DFT results

YC2 [P6/mmm] / PBEsol / theoretical energy band gap: 0.00 eV; vs experiment: YC2 (I4/mmm): band gap 0 eV (a metal, no gap)
AgCu2Ni [No. 123] / MACE-MPA-0 (machine-learned potential) / volume per atom: 13.2 Å³ per atom
As2Pb2Sr [No. 166] / rev-vdW-DF2 / net magnetization: 0.00 μB/atom
KMnO2 [No. 26] / r2SCAN+U+rVV10 / theoretical smallest direct gap: 2.39 eV